Benchmark for W (Im-3m)

Lattice thermal conductivity at 300 K. Calculations give 190 W/(m K) with DFT (r2SCAN). In the lab it is 1.78 W/(cm K), or 178 W/(m K) (thermal conductivity, bcc, 298 K), 1.7 W/(cm K), or 170 W/(m K) (thermal conductivity, bcc, 298 K), 167 W/(m K) (thermal conductivity, 293 K) and 166.2 W/(m K) (thermal conductivity, 273 to 373 K).

Band gap. Calculations give 0.00 eV with SCAN, 0.00 eV with DFT (PBEsol), 0.00 eV with DFT (r2SCAN), 0.00 eV with OFR2, 0.00 eV with WC, 0.00 eV with TM, 0.00 eV with DFT (PBE), 0.00 eV with DFT (LDA), 0.00 eV with PBEsol+SOC, 0.00 eV with vdW-DF3-opt2, 0.00 eV with optB88-vdW, 0.00 eV with hybrid DFT (HSE06), 0.00 eV with MS2 and 0.00 eV with HSE12s+SOC. Experiment gives 0 eV (a metal, no gap).

Superconducting temperature. Calculations give 0 K with PBEsol with spin–orbit coupling, 0 K with DFT (r2SCAN) and 0 K with Eliashberg theory (on r2SCAN's linear response, with PBEsol's spin-orbit correction), by isotropic Eliashberg theory. In the lab it is 0.0154 K, 0.016 K and 0.015 K (bulk).

Plasma energy. Calculations give 7.434 eV with DFT (PBE), 7.686 eV with r2SCAN+rVV10, 8.14 eV with DFT (LDA), 7 eV with PBEsol with spin–orbit coupling, 7.598 eV with MS2, 6.77 eV with the bands' velocities (r2SCAN, with PBEsol's spin-orbit correction), 7.112 eV with LAK, 7.723 eV with optB86b-vdW, 7.52 eV with r2SCAN, from the optical spectrum, 7.45 eV with rSCAN, 7.771 eV with DFT (PBEsol), 7.276 eV with RPBE, 7.335 eV with TM and 7.514 eV with DFT (r2SCAN). In the lab it is 6.2 eV (295 K, Drude fit), 6.4 eV and 6.41 eV (Drude fit by eye to infrared optical constants).

Electron-phonon coupling. Calculations give 0.299 with DFT (PBEsol), 0.24 with PBEsol with spin–orbit coupling, 0.257 with DFT (r2SCAN) and 0.21 with Eliashberg theory (on r2SCAN's linear response, with PBEsol's spin-orbit correction). Measurements give 0.25 (bcc) and 0.28 (by McMillan's formula).

Bulk modulus. Calculations give 319 GPa with PBEsol, Reuss's bound at 300 K, on the crystal relaxed again in that, 321.7 GPa with DFT (r2SCAN), 291 GPa with PET-OMAD, Reuss's bound at 300 K, on a structure that the potential relaxed and DFT didn't, 337 GPa with PBE0, 347 GPa with r2SCAN0, 302.1 GPa with PW91, 325.6 GPa with DFT (PBEsol), 311.7 GPa with rev-vdW-DF2, 326 GPa with vdW-DF-cx, 339.1 GPa with DFT (LDA), 302.9 GPa with optB88-vdW, 305.2 GPa with DFT (PBE), 334 GPa with r2SCANh and 283.8 GPa with GFN1-xTB (tight binding). Experiment gives 323.2 GPa (298 K, isothermal), 323 GPa (bcc), 311 GPa (293 K) and 308 GPa (bcc).

Melting point. Calculations give 3532 K with DFT (PBEsol). In the lab it is 3683 K (bcc, approximate) and 3380 °C, or 3653 K (at standard atmospheric pressure).

Thermal expansion at 300 K. Calculations give 4.2 10⁻⁶/K with DFT (r2SCAN), 5.202 10⁻⁶/K with PET-OMAD-S (machine-learned potential), 4.657 10⁻⁶/K with DFT (PBE) and 4.392 10⁻⁶/K with DFT (PBEsol). Experiment gives 4.6 10⁻⁶/K (bcc, 300 K), 4.5 10⁻⁶/K (298 K, CRC Handbook value) and 4.4 10⁻⁶/K (bcc, 293 to 373 K).

Volume. Calculations give 15.81 Å³/atom with r2SCAN+D3(BJ)-ATM, 16.15 Å³/atom with PBE+SOC, 15.75 Å³/atom with r2SCAN+D3, 15.65 Å³/atom with revTPSS, 15.7 Å³/atom with DFT (PBEsol), 15.4 Å³/atom with DFT (LDA), 15.79 Å³/atom with MS-B86bl, 15.85 Å³/atom with r2SCANh, 15.91 Å³/atom with DFT (r2SCAN), 15.82 Å³/atom with hybrid DFT (HSE06), 15.85 Å³/atom with PBE0, 15.76 Å³/atom with OFR2, 16.12 Å³/atom with DFT (PBE) and 15.86 Å³/atom with vdW-DF3-opt2. Experiment gives 15.85 Å³/atom (298 K, diffraction) and 15.85 Å³/atom (diffraction).

Entropy at 300 K. Calculations give 33.6 J/(K mol W) with DFT (PBE), 33.84 J/(K mol W) with PET-OMAD-S (machine-learned potential) and 32.98 J/(K mol W) with DFT (PBEsol). Measurements give 32.64 J/(mol K) (standard entropy, bcc, 298.15 K).